Simulation summary

W$_2$Cu (Fmmm)
functional: DFT (r2SCAN)
frequency of the lowest Γ-point optical mode (negative values denote imaginary frequencies): 80.40 cm-1
α$_V$/3 (300 K): 7.317 ppm/K
heat-capacity-weighted average of the mode Grüneisen parameters at 300 K: 2.013
C$_p$(300 K): 73.59 J/(mol K)
entropy S at T = 298.15 K: 105.42 J/(mol K)

pyrite-type SnO2 (Pa-3)
functional: PET-OMAD-S (machine-learned potential)
frequency of the lowest Γ-point optical mode (negative values denote imaginary frequencies): 96.50 cm-1
α$_V$/3 (300 K): 8.989 ppm/K
heat-capacity-weighted average of the mode Grüneisen parameters at 300 K: 1.947
C$_p$(300 K): 57.75 J/(mol K)
entropy S at T = 298.15 K: 56.70 J/(mol K)
measured: SnO2 (P42/mnm): Grüneisen parameter 0.88; SnO2 (cassiterite, P42/mnm): heat capacity 52.59 J/(mol K) (298 K); SnO2 (tetragonal, P42/mnm): linear thermal expansion coefficient 4.19 10⁻⁶/K (298 to 1273 K), standard entropy 49 J/(mol K) (298.15 K)

hcp Sr
functional: PET-OMAD-S (machine-learned potential)
frequency of the lowest Γ-point optical mode (negative values denote imaginary frequencies): 42.08 cm-1
α$_V$/3 (300 K): 23.00 ppm/K
α$_{⊥c}$(300 K): 23.81 ppm/K
c-axis coefficient of thermal expansion (CTE) at 300 K: 21.38 ppm/K
heat-capacity-weighted average of the mode Grüneisen parameters at 300 K: 1.028
C$_p$(300 K): 25.23 J/(mol K)
measured: Sr (Fm-3m): linear thermal expansion coefficient 22.5 10⁻⁶/K (298 K, CRC Handbook value), linear thermal expansion coefficient 23 10⁻⁶/K, Grüneisen parameter 1, heat capacity 26.3 J/(mol K) (298 K); Sr (fcc, Fm-3m): linear thermal expansion coefficient 23 10⁻⁶/K (293 K)

LaAuSn (F$\bar{4}$3m)
functional: DFT (r2SCAN)
frequency of the lowest Γ-point optical mode (negative values denote imaginary frequencies): 104.3 cm-1
α$_V$/3 (300 K): 11.82 ppm/K
heat-capacity-weighted average of the mode Grüneisen parameters at 300 K: 1.857
C$_p$(300 K): 74.70 J/(mol K)
entropy S at T = 298.15 K: 136.77 J/(mol K)

ZrSn$_2$SiO$_8$ (Cmm2)
functional: PET-OMAD-S (machine-learned potential)
frequency of the lowest Γ-point optical mode (negative values denote imaginary frequencies): 102.9 cm-1
α$_V$/3 (300 K): 4.147 ppm/K
heat-capacity-weighted average of the mode Grüneisen parameters at 300 K: 0.951
C$_p$(300 K): 219.4 J/(mol K)
entropy S at T = 298.15 K: 198.5 J/(mol K)

TaAl (P2$_1$/m)
functional: DFT (PBEsol)
frequency of the lowest Γ-point optical mode (negative values denote imaginary frequencies): 116.9 cm-1
α$_V$/3 (300 K): 7.181 ppm/K
heat-capacity-weighted average of the mode Grüneisen parameters at 300 K: 1.503
C$_p$(300 K): 46.50 J/(mol K)
entropy S at T = 298.15 K: 58.42 J/(mol K)
measured: TaAl (phase not stated): linear thermal expansion coefficient 11.43 10⁻⁶/K

TiTaW$_2$ (F$\bar{4}$3m)
functional: PET-OMAD-S (machine-learned potential)
frequency of the lowest Γ-point optical mode (negative values denote imaginary frequencies): 129.4 cm-1
α$_V$/3 (300 K): 6.423 ppm/K
heat-capacity-weighted average of the mode Grüneisen parameters at 300 K: 1.642
C$_p$(300 K): 95.64 J/(mol K)
entropy S at T = 298.15 K: 139.80 J/(mol K)

SrSc$_2$HfO$_6$ (P$\bar{3}$m1)
functional: PET-OMAD-S (machine-learned potential)
frequency of the lowest Γ-point optical mode (negative values denote imaginary frequencies): 61.65 cm-1
α$_V$/3 (300 K): 7.004 ppm/K
heat-capacity-weighted average of the mode Grüneisen parameters at 300 K: 1.248
C$_p$(300 K): 199.8 J/(mol K)
entropy S at T = 298.15 K: 214.8 J/(mol K)

HfK$_2$NbO$_6$ (Fm-3m, cubic)
functional: DFT (PBEsol)
frequency of the lowest Γ-point optical mode (negative values denote imaginary frequencies): 152.9 cm-1
α$_V$/3 (300 K): 4.782 ppm/K
heat-capacity-weighted average of the mode Grüneisen parameters at 300 K: 0.922
C$_p$(300 K): 213.0 J/(mol K)
entropy S at T = 298.15 K: 238.0 J/(mol K)

WB4 (P63/mmc)
functional: PET-OMAD-S (machine-learned potential)
frequency of the lowest Γ-point optical mode (negative values denote imaginary frequencies): 86.72 cm-1
α$_V$/3 (300 K): 5.569 ppm/K
heat-capacity-weighted average of the mode Grüneisen parameters at 300 K: 1.416
C$_p$(300 K): 75.80 J/(mol K)
entropy S at T = 298.15 K: 59.15 J/(mol K)

CaMgPb (Pnma)
functional: PET-OMAD-S (machine-learned potential)
frequency of the lowest Γ-point optical mode (negative values denote imaginary frequencies): 44.92 cm-1
α$_V$/3 (300 K): 21.37 ppm/K
heat-capacity-weighted average of the mode Grüneisen parameters at 300 K: 1.582
C$_p$(300 K): 74.22 J/(mol K)
entropy S at T = 298.15 K: 120.45 J/(mol K)

TiAl (P63/mmc)
functional: PET-OMAD-S (machine-learned potential)
frequency of the lowest Γ-point optical mode (negative values denote imaginary frequencies): 133.7 cm-1
α$_V$/3 (300 K): 8.978 ppm/K
α$_{⊥c}$(300 K): 13.07 ppm/K
c-axis coefficient of thermal expansion (CTE) at 300 K: 0.795 ppm/K
heat-capacity-weighted average of the mode Grüneisen parameters at 300 K: 1.034
C$_p$(300 K): 46.04 J/(mol K)
measured: TiAl (P4/mmm): linear thermal expansion coefficient 11.43 10⁻⁶/K (293 to 1343 K), linear thermal expansion coefficient 11 10⁻⁶/K (296 to 1273 K), heat capacity 49.24 J/(mol K) (298 K); TiAl (γ, P4/mmm): linear thermal expansion coefficient 11 10⁻⁶/K (polycrystal, 300 K)

TiPdGe (Pnma)
functional: DFT (r2SCAN)
frequency of the lowest Γ-point optical mode (negative values denote imaginary frequencies): 79.36 cm-1
α$_V$/3 (300 K): 10.05 ppm/K
heat-capacity-weighted average of the mode Grüneisen parameters at 300 K: 1.969
C$_p$(300 K): 71.73 J/(mol K)
entropy S at T = 298.15 K: 92.85 J/(mol K)

Ca$_6$Mg$_2$C (Fm$\bar{3}$m)
functional: DFT (r2SCAN)
frequency of the lowest Γ-point optical mode (negative values denote imaginary frequencies): 46.22 cm-1
α$_V$/3 (300 K): 15.90 ppm/K
heat-capacity-weighted average of the mode Grüneisen parameters at 300 K: 0.979
C$_p$(300 K): 218.43 J/(mol K)
entropy S at T = 298.15 K: 316.62 J/(mol K)

InPSSe$_3$ (P1)
functional: DFT (r2SCAN)
frequency of the lowest Γ-point optical mode (negative values denote imaginary frequencies): 52.64 cm-1
α$_V$/3 (300 K): 13.85 ppm/K
heat-capacity-weighted average of the mode Grüneisen parameters at 300 K: 0.602
C$_p$(300 K): 136.74 J/(mol K)
entropy S at T = 298.15 K: 213.96 J/(mol K)

M'-type LuTaO$_4$
functional: DFT (PBEsol)
frequency of the lowest Γ-point optical mode (negative values denote imaginary frequencies): 100.1 cm-1
α$_V$/3 (300 K): 9.221 ppm/K
heat-capacity-weighted average of the mode Grüneisen parameters at 300 K: 1.433
C$_p$(300 K): 115.62 J/(mol K)
entropy S at T = 298.15 K: 122.04 J/(mol K)

In5P3Sb2 (I-4m2)
functional: PET-OMAD-S (machine-learned potential)
frequency of the lowest Γ-point optical mode (negative values denote imaginary frequencies): 34.16 cm-1
α$_V$/3 (300 K): 1.887 ppm/K
heat-capacity-weighted average of the mode Grüneisen parameters at 300 K: 0.224
C$_p$(300 K): 233.8 J/(mol K)
entropy S at T = 298.15 K: 384.4 J/(mol K)

Sc$_2$SeS (R3m)
functional: DFT (PBEsol)
frequency of the lowest Γ-point optical mode (negative values denote imaginary frequencies): 185.9 cm-1
α$_V$/3 (300 K): 11.65 ppm/K
α$_{⊥c}$(300 K): 11.19 ppm/K
c-axis coefficient of thermal expansion (CTE) at 300 K: 12.57 ppm/K
heat-capacity-weighted average of the mode Grüneisen parameters at 300 K: 1.642
C$_p$(300 K): 94.60 J/(mol K)

GeO$_2$ (I4$_1$/amd)
functional: DFT (PBEsol)
frequency of the lowest Γ-point optical mode (negative values denote imaginary frequencies): 192.4 cm-1
α$_V$/3 (300 K): 4.479 ppm/K
heat-capacity-weighted average of the mode Grüneisen parameters at 300 K: 0.880
C$_p$(300 K): 52.98 J/(mol K)
entropy S at T = 298.15 K: 47.28 J/(mol K)
measured: GeO2 (amorphous): linear thermal expansion coefficient 7.7 10⁻⁶/K (300 to 500 K, glass, below Tg), Grüneisen parameter 0.2 (293 K); GeO2 (phase not stated): standard entropy 13.21 cal/(mol K) (298 K); GeO2 (trigonal, C8 type, P3121): heat capacity 52.09 J/(mol K) (298 K)

cubic TiS2 (Fd-3m)
functional: DFT (r2SCAN)
frequency of the lowest Γ-point optical mode (negative values denote imaginary frequencies): 31.23 cm-1
α$_V$/3 (300 K): 16.02 ppm/K
heat-capacity-weighted average of the mode Grüneisen parameters at 300 K: 1.389
C$_p$(300 K): 67.98 J/(mol K)
entropy S at T = 298.15 K: 77.91 J/(mol K)
measured: TiS2 (A (low-temperature solid), P-3m1): heat capacity 67.91 J/(mol K) (298 K); TiS2 (C6 (CdI2 type), P-3m1): linear thermal expansion coefficient 19.4 10⁻⁶/K (along c, 298 K, near-stoichiometric, slightly Ti-rich); TiS2 (P-3m1): standard entropy 18.73 cal/(mol K) (298.16 K, includes 1.38 cal/mol/K extrapolated below 54 K, low-temperature calorimetry)

AlB$_2$ (P6/mmm)
functional: DFT (PBEsol)
frequency of the lowest Γ-point optical mode (negative values denote imaginary frequencies): 295.4 cm-1
α$_V$/3 (300 K): 9.009 ppm/K
α$_{⊥c}$(300 K): 5.729 ppm/K
c-axis coefficient of thermal expansion (CTE) at 300 K: 15.57 ppm/K
heat-capacity-weighted average of the mode Grüneisen parameters at 300 K: 1.614
C$_p$(300 K): 48.54 J/(mol K)
measured: heat capacity 43.64 J/(mol K) (AlB2 type)

TiRhAl$_2$ (P4/mmm)
functional: DFT (PBEsol)
frequency of the lowest Γ-point optical mode (negative values denote imaginary frequencies): 169.5 cm-1
α$_V$/3 (300 K): 9.386 ppm/K
heat-capacity-weighted average of the mode Grüneisen parameters at 300 K: 1.620
C$_p$(300 K): 92.04 J/(mol K)
entropy S at T = 298.15 K: 100.76 J/(mol K)

In$_3$BP$_4$ (P$\bar{4}$m2)
functional: PET-OMAD-S (machine-learned potential)
frequency of the lowest Γ-point optical mode (negative values denote imaginary frequencies): 50.20 cm-1
α$_V$/3 (300 K): 5.735 ppm/K
heat-capacity-weighted average of the mode Grüneisen parameters at 300 K: 0.790
C$_p$(300 K): 174.72 J/(mol K)
entropy S at T = 298.15 K: 224.56 J/(mol K)

hcp In
functional: DFT (PBEsol)
frequency of the lowest Γ-point optical mode (negative values denote imaginary frequencies): 24.49 cm-1
α$_V$/3 (300 K): 28.38 ppm/K
heat-capacity-weighted average of the mode Grüneisen parameters at 300 K: 2.279
C$_p$(300 K): 26.50 J/(mol K)
entropy S at T = 298.15 K: 58.45 J/(mol K)
measured: In (I4/mmm): Grüneisen parameter 2.48 (295 K, thermodynamic); In (tetragonal, I4/mmm): linear thermal expansion coefficient 33 10⁻⁶/K, heat capacity 6.39 cal/(mol K) (293 K), standard entropy 58 J/(mol K)